Calculated properties

rhombohedral aluminum carbide; GGA-PBEsol; elastic modulus C$_{33}$ 374.6 GPa; elastic modulus C$_{44}$ 105.0 GPa; Poisson's ratio (Hill) 0.218; longitudinal wave speed c$_{L}$ in a polycrystal 10.35 km s⁻¹; transverse elastic wave velocity in the polycrystal 6.215 km s⁻¹; θ$_{D}$^el 907.2 K
NaLuPd2F8 in I422; r2SCAN+rVV10; density 6.14 g/cm³; energy above the convex hull of competing phases 38 meV per atom; cohesive energy 4.48 eV/atom
Sc$_{2}$NiPt in Fm$\bar{3}$m; PBEsol, fully quasi-harmonic; mean linear thermal expansion coefficient at 300 K (full QHA, PBEsol) 14.0 10⁻⁶/K
rutile tin dioxide, -4.5% biaxial strain in the (001) plane; GW (G0W0@PBE); theoretical electronic band gap 2.8 eV [measured: SnO2 (P42/mnm): band gap = 3.5 eV (n-type electrode)]
zinc-blende magnesium selenide; r2SCANh; average volume per atom 26 Å3/atom
Lu in P63/mmc; r2SCAN meta-GGA; electrical resistivity at 300 K 51 μΩ cm [measured: resistivity = 58.2 μΩ cm (hcp, 298 K)]
K3BiBr6 in P21/c; r2SCAN+rVV10; density 3.80 g/cm³; cohesive energy 2.96 eV/atom
Li$_{2}$CoInO$_{4}$ in P4$_{1}$22; r2SCAN+U; density 5.69 g/cm³
InAlN$_{2}$ in Pmc2$_{1}$, on the lattice of GaAlN2; GGA-PBEsol; harmonic mean of the directional hole effective masses 0.768 m0
CsBi5Te8 in C2/m, temperature: 300; Boltzmann equation in r2SCAN+rVV10; direction-averaged lattice contribution to the thermal conductivity at 300 K from Boltzmann transport theory at the r2SCAN level 0.49 W/m-K
magnesium metasilicate in R$\bar{3}$c; GGA-PBEsol; average volume per atom 10 Å3/atom [measured: MgSiO3 (Pbca): volume = 10.39 Å³/atom (diffraction)]
cubic K2SiF6 in Fm-3m; GGA-PBE (remark: doubtful); harmonic mean of the directional hole effective masses 5.922 m0